Calculated properties

Experimentally, WCaBa2O6 (I4/m) has an optical gap of 3.6 eV (at room temperature, from the onset of optical absorption). According to GW (G0W0@r2SCAN), WCaBa2O6 (I4/m) has a computed least direct gap of 4.80 eV, a quasiparticle weight at valence top of 0.75, a quasiparticle weight at conduction bottom of 0.81, a computed band gap with spin-orbit coupling of 4.77 eV and a computed least direct gap with spin-orbit coupling of 4.79 eV.
According to r2SCAN+rVV10, C4H4BaO6 (P2_12_12_1) has a computed least direct gap of 5.12 eV.
At the hybrid DFT (HSE06) level, FeF4 (P212121) shows a computed least direct gap of 3.17 eV.
According to hybrid DFT (HSE06), URb2Cl6 (C2/m) has a computed least direct gap of 3.28 eV.
At the hybrid DFT (HSE06) level, Pa2O4Te (R-3m) shows a computed least direct gap of 0.72 eV, a computed band gap with spin-orbit coupling of 0.06 eV and a computed least direct gap with spin-orbit coupling of 0.15 eV.
At the DFT (r2SCAN) level, Pb4Pt2Sb2O13 (Imm2) shows a computed least direct gap of 0.51 eV and a computed band gap with spin-orbit coupling of 0.39 eV.
According to r2SCAN0, CdBi2S4 (C2/m) has a computed least direct gap of 3.21 eV.
According to hybrid DFT (HSE06), Gd2MgIrO6 (P21/c) has a computed least direct gap of 1.40 eV.
According to hybrid DFT (HSE06), CdCs4Te3 (P2_13) has a computed least direct gap of 2.81 eV.
According to hybrid DFT (HSE06), RhEuSr2O6 (P2_1/c) has a computed least direct gap of 0.92 eV.
According to LC-ωPBE, Ga2SrS4 (Fddd) (on the r2SCAN structure) has a computed least direct gap of 8.96 eV.
At the hybrid DFT (HSE06) level, RbCu2TaTe4 (Ama2) shows a computed least direct gap of 1.79 eV, a computed band gap with spin-orbit coupling of 1.71 eV and a computed least direct gap with spin-orbit coupling of 1.76 eV.
When HfSnS3 (orthorhombic, Pnma) is measured, the density is 5.578 g/cm³ (calculated from X-ray cell). At the HSE06+D3 level, HfSnS3 (R-3) shows a computed least direct gap of 1.68 eV, a computed band gap with spin-orbit coupling of 0.94 eV, a density of 5.58 g/cm³ and an energy above competing phases of 106 meV/atom.
At the r2SCAN+rVV10 level, BaAu2SiSe4 (I222) shows a computed least direct gap of 1.14 eV and a computed band gap with spin-orbit coupling of 0.86 eV.
At the hybrid DFT (HSE06) level, CaMnS2O8 (P-3m1) shows a computed least direct gap of 6.18 eV.
According to hybrid DFT (HSE06), Ca3SeO6 (R-3) has a computed least direct gap of 4.50 eV and a computed band gap with spin-orbit coupling of 4.23 eV.